Simulation summary

crystal, symmetry, experiment, functional, result
tetragonal GaTi2Hf, "P4/mmm, No. 123", -, HSE06, calculated energy band gap 0.00 eV
SrCoSbO5, P21/c, -, r²SCAN, maximum on-site magnetic moment 1.67 μ_B; net magnetization 0.00 T; magnetic energy difference ΔE = E_other − EFM (lowest-energy other order) -1.5 meV per magnetic atom
β-TaLi3O4, -, smallest direct gap 4.85 eV (diffuse reflectance), HSE06, calculated smallest direct gap 6.32 eV; calculated electronic band gap Eg with SOC included 6.21 eV; calculated minimum direct band gap with spin-orbit coupling 6.28 eV
orthorhombic Ni3Co2Ca, "Cmmm, No. 65", -, r2SCAN+DMFT at 600 K with a fixed double counting, "smaller of the magnetic-ion shares of the valence and conduction band edge states in DMFT, taken as 0 when no gap exists or a wide band sets it 0.00 %; DMFT average long-lived local moment per Co atom 0.74 μ_B"